Calculated properties

TiO₂ in No. 62 by Buckingham (force field) (remark: doubtful: it relaxed to a cell whose proportions differ from the given one's by over 8%) → volume 17.2 Å³/atom [observed: TiO2 (P42/mnm): volume = 10.41 Å³/atom (diffraction)]
KTaO₃ in No. 221 by LDA → volume 12.3 Å³/atom [observed: volume = 12.69 Å³/atom (298 K, diffraction)]
rhombohedral La₂CoMnO₆ by r²SCAN+U → largest local moment 2.76 μB, Js 0.59 T [observed: La2CoMnO6 (P21/c): saturation moment per atom = 0.568 μB (powder, 5 K, vibrating-sample magnetometry at 5 T)]
Nb₂WCN₂ in No. 156 by PET-MAD-S 1.6 (machine-learned potential) → volume 10.8 Å³/atom